Calculated properties

r²SCAN predicts that Co<sub>8</sub>Ir (I4/mmm, no. 139) has a phonon free energy at 50 K of 36 meV per atom, a phonon free energy at 100 K of 34 meV per atom, a phonon free energy at 200 K of 19 meV per atom, a phonon free energy at 298 K of -6 meV per atom, a phonon free energy at 600 K of -124 meV per atom and a phonon free energy at 1000 K of -341 meV per atom. r²SCAN gives La<sub>2</sub>CuAg<sub>3</sub> (Pmm2, no. 25) (remark: metallic, and in good metals electrons carry most of the heat) a K/G of 4.09, a longitudinal speed of sound of 3.28 km s⁻¹, a speed of sound (transverse waves) of 1.41 km s⁻¹, a Debye sound velocity v<sub>D</sub> of 1.59 km s⁻¹, a Debye temperature of 165 K and a κ<sub>ph</sub>,min of 0.41 W/m·K. r2SCAN+rVV10 gives C<sub>10</sub>H<sub>10</sub>CoN<sub>12</sub>O<sub>2</sub> (P2<sub>1</sub>/c, no. 14) an average QTAIM charge of Co of 1.40 e, an average QTAIM charge of C of 0.66 e, an average QTAIM charge of O of -1.27 e, an average QTAIM charge of N of -0.73 e and an average QTAIM charge of H of 0.32 e. GLLB-SC predicts that Ga3AlN4 (P3m1) (+1.6% uniaxial strain along [0001], other dimensions held) has an electron effective mass m* of 0.22 mₑ. r²SCAN gives Ti<sub>7</sub>TaC<sub>8</sub> (Fm-3m, no. 225) a resistivity ρ at 300 K of 13 uOhm cm. r2SCAN+D3(BJ) gives Cs3K2AuSb2 (R-3m) (+2.4% biaxial strain in the (0001) plane) an ε(0) of 12. r²SCAN gives PuRh2Si2 (I4/mmm) a Si 3p PDOS per atom integrated over occupied states of 2.6 and a Si 3p-band center vs. E<sub>F</sub> (occupied states) of -3.77 eV. r²SCAN predicts that NbFeB (P-62m, no. 189) has a volume of 11 Å^3/atom. In the lab, it shows a volume of 11.22 Å³/atom (diffraction). r²SCAN gives Mn3GeC (I4/mcm) a phonon cut-off frequency ν<sub>max</sub> of 679 cm^-1, a mean vibrational frequency of 283 cm^-1, a Debye temperature θ<sub>D</sub> from the average phonon frequency of 544 K, a largest phonon band gap of 79 cm^-1, a ZPE of 52.7 meV per atom and a specific heat at constant volume at 298 K of 0.419 J g⁻¹ K⁻¹. r²SCAN predicts that the (001) surface plane of Ba<sub>2</sub>Mn<sub>3</sub>GaGeAs<sub>3</sub> (P1, no. 1) has a surface energy γ of 0.6 J/m^2. r²SCAN gives Pr3Si2O8Cl (C2/c) an electron effective mass m* of 1.00 mₑ. PET-MAD-S 1.6 (machine-learned potential) predicts that Cs4SiCN4 (C2/m) has a lowest ω<sub>opt</sub>(Γ) (< 0 if imaginary) of 38.23 cm^-1. r²SCAN predicts that Ba3Sc2O5Se (P4/mmm) has a per-axis rms displacement of Ba atoms from equilibrium at 298 K of 0.089 Å, a per-axis rms displacement of Sc atoms from equilibrium at 298 K of 0.070 Å, a per-axis rms displacement of O atoms from equilibrium at 298 K of 0.096 Å and a per-axis rms displacement of Se atoms from equilibrium at 298 K of 0.107 Å. r2SCAN+U predicts that Na4Sc3VO8 (R-3m) has a net magnetization of 0.0 μB per atom. r2SCAN+rVV10 gives Ag<sub>3</sub>TeS (P-3, no. 147) a density of 7.70 g/cc, an E<sub>hull</sub> (compound itself excluded from the hull) of 32 meV per atom, an E<sub>coh</sub> per atom of 3.08 eV atom⁻¹ and a DOS at E<sub>F</sub> of 0.04 per eV per atom. GGA-PBEsol gives MgCeNi<sub>2</sub>P<sub>2</sub> (P-3m1, no. 164) a formation energy of -0.9 eV atom⁻¹.